Calculated properties

* CdTe3Zn2 (I-4m2): r2SCAN (remark: doubtful: it includes the strain energy of another functional's geometry) formation energy -0.55 eV per atom
* NaI (Fm-3m), at 1 GPa: GW (G0W0 from PBE) theoretical band gap 5.71 eV [experiment: NaI (Fm-3m) at ambient pressure: band gap 5.9 eV (at an uncertain temperature)]
* SnS with Na impurities at 10^20.1 cm⁻³, grown at 420 °C under conditions corresponding to 1 on a scale from anion-poor (0) to anion-rich (1): VASP (PBEsol with hybrid band edges) (remark: in holes, at the solubility limit) log10 of the doping limit per cm³ 20.05
* OsPSb (Pmn21): vdW-DF3-opt2 net magnetic moment 0.00 μB per atom
* trogtalite (CoSe2), in the RuSe2 lattice: PBEsol net magnetic moment 0.29 μB per atom
* BiCdIO2 (Amm2): HSE06+D3 theoretical least direct gap 2.97 eV, density 7.66 g/cm³ [experiment: BiCdIO2 (alloy, I4/mmm): band gap 2.52 eV (nanostructure, optical absorption edge)]
* AlInP2 (R3m), (0001) biaxial strain, ε = +2%: HSE03 theoretical band gap 1.75 eV [experiment: Al0.5In0.5P (alloy, F-43m): smallest direct gap 2.61 eV (film, 6e+17 carriers per cm³, p-type cladding layer in laser structure, photoreflectance)]
* Ba2F12Rb2V3 (R-3m): r2SCAN+U theoretical band gap 3.22 eV
* Li8O6Th (R-3): r2SCAN, averaged at 300 K mean hole mass 3.09 mₑ
* NbNiIn (F-43m): r2SCAN+rVV10 volume 17.5 Å³ per atom
* Ge2Rh3V (Pmn21): r2SCAN volume 14.2 Å³ per atom
* NTlZr3 (Pm-3m): r2SCAN+rVV10 formation energy -0.89 eV per atom